First-principles data

MgHg2ZnTe4 (space group Pmm2) by PET-MAD-S 1.6 (machine-learned potential) => atomic volume 33.2 Å³ per atom
Pd2GaAl2 (space group C2/m) by HSE12s => atomic volume 15.9 Å³ per atom
Cs4Ca4AsPSb2 (space group Aem2) by GGA-PBEsol => atomic volume 38.4 Å³ per atom
MgCl2·4H2O (space group Pbcn) by r2SCAN+rVV10 => atomic volume 10.5 Å³ per atom [measured: volume = 11.25 Å³/atom (200 K, diffraction)]